Sr2AuSb in Amm2 by GAM (remark: doubtful: it relaxed to a cell whose proportions differ from the given one's by over 8%; without LO-TO splitting) => ω_max(Γ) 134 cm^-1
NbPd in Pmma by HSE06 (remark: without LO-TO splitting) => ω_max(Γ) 219 cm^-1
SbTeCl in C2/m, monoclinic by r2SCAN+D3(BJ) (remark: without LO-TO splitting) => ω_max(Γ) 192 cm^-1
tricalcium tungstate in P21/c, monoclinic, sheared by +2.25% between the [100] and [010] axes by r²SCAN (remark: without LO-TO splitting) => ω_max(Γ) 815 cm^-1 [lab value: unstrained Ca3WO6 (P21/c): highest zone-centre phonon 811 cm⁻¹ (powder, Raman)]
CaReF6 in R-3m, rhombohedral by PBEsol (remark: without LO-TO splitting) => ω_max(Γ) 643 cm^-1
MoPt2 in Immm, orthorhombic, +1.6% isotropic strain within the (100) plane by r²SCAN (remark: without LO-TO splitting) => ω_max(Γ) 166 cm^-1
NaCl-type thallium(I) bromide by r2SCAN+rVV10 (remark: without LO-TO splitting) => ω_max(Γ) 64 cm^-1 [lab value: TlBr (Pm-3m): zone-centre TO phonon 43 cm⁻¹ (infrared reflectivity oscillator fit)]
Na2HgTe2 in I4/mmm by N12 (remark: without LO-TO splitting) => ω_max(Γ) 202 cm^-1
CdMgPtSb in F-43m by PBEsol (remark: without LO-TO splitting) => ω_max(Γ) 192 cm^-1
Cd4SnS5 in I4/mmm, tetragonal by r²SCAN (remark: without LO-TO splitting) => ω_max(Γ) 268 cm^-1
beta-FeP4 in C2/c by r²SCAN (remark: without LO-TO splitting) => ω_max(Γ) 533 cm^-1
NbIrCo in P63/mmc, +2.4% uniaxial strain along [11-20] by PBEsol (remark: without LO-TO splitting) => ω_max(Γ) 255 cm^-1
Pb3SSe2 in P-3m1, trigonal, +1.5% isotropic strain within the (0001) plane by LDA (remark: without LO-TO splitting) => ω_max(Γ) 199 cm^-1
SrMgAu2Al2 in P-3m1, trigonal by HSE06 (remark: without LO-TO splitting) => ω_max(Γ) 300 cm^-1
Fe(PO4)F in C2/c by r2SCAN+U (remark: without LO-TO splitting) => ω_max(Γ) 1020 cm^-1
CoNi2 in I4/mmm, +0.5% biaxial strain in the (001) plane by r²SCAN (remark: without LO-TO splitting) => ω_max(Γ) 287 cm^-1